Researchers measured CaB12H12 (C2/c, Z = 4, 293 K, diffraction) and found that its conventional cell volume is 932 Å³.
Researchers measured BaNdFe2O5 (P4/mmm, 9 atoms per cell, diffraction) and found that its conventional cell volume is 120 Å³.
When Ba (α, cI2, Im-3m, 2 atoms per cell, 298 K) is measured, the conventional cell volume is 127 Å³.
When NdNiO3 (Pnma, Z = 4, diffraction) is measured, the conventional cell volume is 221 Å³.
When Ba7Ge39 (Cmc21, 184 atoms per cell, 295 K, diffraction) is measured, the conventional cell volume is 4250 Å³.
When In2O3 (bixbyite, Ia-3, Z = 16) is measured, the conventional cell volume is 1040 Å³.
Researchers measured BaZrO3 (Pm-3m, Z = 1, diffraction) and found that its conventional cell volume is 74 Å³.
Researchers measured ThIr5 (P6/mmm, 6 atoms per cell, diffraction) and found that its conventional cell volume is 105 Å³.